1. Fe3W in #221: revTPSS computed band gap 0.00 eV
2. ZrEuS3 in #62: HSE06 computed band gap 0.95 eV; vs lab value: optical gap = 1.09 eV (at an unstated temperature, by ultraviolet-visible-near-infrared spectroscopy)
3. Pa2ScRb3Te6 in #12: HSE06 computed band gap 0.00 eV
4. GaGeO3 in #162: DD-PBE0 computed band gap 4.85 eV
5. Cs2HI in R-3m: HSE06 computed band gap 3.96 eV
6. In2AsBi in I-42d, (110) surface, 9.2 Å film: HSE06 computed band gap 0.99 eV
7. CrF3 in #221: HSE06 computed band gap 5.03 eV
8. Pd2CuSn in P4/mmm: LDA (VWN) computed band gap 0.00 eV
9. Zn3HgBe3Se7 in #160: HSE06 computed band gap 1.82 eV
10. Zr2GeTiO8 in #82: AM05 computed band gap 3.18 eV
11. CdK2I2F2 in #139: r2SCAN+rVV10 computed band gap 3.09 eV
12. AuCd4 in I4/m: r2SCAN+SOC computed band gap 0.00 eV
13. Be2TeSe in I-42d: HSE06+D3 computed band gap 2.82 eV
14. Tl2CSe2S in Cc: revPBE0 computed band gap 2.89 eV
15. InNa2RbF6 in #146: HSE06 computed band gap 7.30 eV
16. calcite-type FeBO3 in R-3c: HSE06 computed band gap 3.67 eV
17. V4AgGaC2 in P-6m2, (11-20) surface, 7.2 Å film: r2SCAN+D3(BJ)-ATM computed band gap 0.00 eV
18. In2ZnS4 in #82: HSE06 computed band gap 2.67 eV; vs lab value: In2ZnS4 (phase not stated): optical gap = 2.43 eV (powder, direct, hydrothermal microspheres, UV-Vis DRS Tauc plot)
19. La2Hg6SiGe in Amm2: HSE06 computed band gap 0.00 eV
20. MgCu2-type Ni2Y: HSE06 computed band gap 0.00 eV
21. Ag4AlGa3Se8 in C2, on the lattice of Ag4AlGa3S8: N12-SX (remark: doubtful: the cells may differ in a second way, such as a distortion that only some of them made, so their differences needn't come from the stated change) computed band gap 2.08 eV
22. PbCd2S3 in Pmn21: HSE06 computed band gap 2.58 eV
23. CdMgTeSe in #160: r2SCAN computed band gap 1.53 eV
24. GeWO4 in #12: HSE06 computed band gap 1.10 eV
25. Sr2GdRuO6 in P21/c: HSE06 computed band gap 2.36 eV
26. Rb2Mg(H2P2O7)2·2H2O in #2: HSE06 computed band gap 7.29 eV
27. SrZnSn in P63/mmc: HSE06 computed band gap 0.00 eV
28. VAlO4 in #216: GW (G₀W₀@PBE) computed band gap 6.48 eV
29. AgBrF3 in #1: HSE06 computed band gap 1.80 eV
30. ζ-V4C3: HSE12+SOC computed band gap 0.00 eV
31. double perovskite WCa3O6: HSE06 computed band gap 4.76 eV; vs lab value: band gap = 3.6 eV (powder, diffuse reflectance)
32. InSr2SbP in #11: HSE06 computed band gap 0.00 eV